DFT results

Ruddlesden-Popper Al2La2SrO7 (space group I4/mmm) by DFT (r2SCAN) => energy above hull 8 meV/atom, cohesive energy 6.57 eV/atom, density 6.09 g/cm³
orthorhombic NiTaB (space group Cmcm) by DFT (r2SCAN) => elastic constant (C44) 143 GPa, elastic constant (C55) 248 GPa, elastic constant (C66) 163 GPa
monoclinic C22H27Cl2NPb (space group C2) by r2SCAN+rVV10 => field gradient Vzz (N) 0.27 ×10²¹ V/m², field gradient's asymmetry (N) 0.35, quadrupole coupling size (N) 0.133 MHz, highest NQR line (N) 0.111 MHz, field gradient Vzz (Pb) 92.8 ×10²¹ V/m², field gradient's asymmetry (Pb) 0.05
PbSnTe2 (space group R3m), at 300 K by r2SCAN+rVV10 => lattice thermal conductivity 0.94 W/(m K), isotopically pure lattice thermal conductivity 0.94 W/(m K), lattice thermal conductivity in 100 nm grains 0.76 W/(m K), lattice thermal diffusivity 0.78 mm²/s, isochoric heat capacity 1.20 MJ/(m³ K), heat capacity weighted anharmonic linewidth percent of frequency 2.7; vs expt.: Pb0.5Sn0.5Te (alloy, Fm-3m): thermal conductivity 0.77 W/(m K) (295 K, less the electrons' part)
hexagonal HoCsS2 (space group P63/mmc) by r2SCAN+rVV10 (remark: without LO-TO splitting) => top optical phonon 292 cm-1
monoclinic PmPr2Cs3S6 (space group C2/m), Pm vacancy defect (VPm), Δμ at the growth limit of lowest defect ΔH_f by r2SCAN+rVV10 with HSE06 band edges (remark: further charges may be stable) => formation energy with Fermi level in mid gap 3.18 eV
triclinic ZnAgF5 (space group P-1) by DFT (r2SCAN) => elastic constant (C11) 31.2 GPa, elastic constant (C12) 18.2 GPa, elastic constant (C13) 13.4 GPa, elastic constant (C22) 83.8 GPa, elastic constant (C23) 30.8 GPa, elastic constant (C33) 51.9 GPa
tetragonal MoZnMg2N4 (space group I-42m) by DFT (r2SCAN) => vibrational free energy (50 K) 75 meV/atom, vibrational free energy (100 K) 74 meV/atom, vibrational free energy (200 K) 67 meV/atom, vibrational free energy (298 K) 53 meV/atom, vibrational free energy (600 K) -23 meV/atom, vibrational free energy (1000 K) -179 meV/atom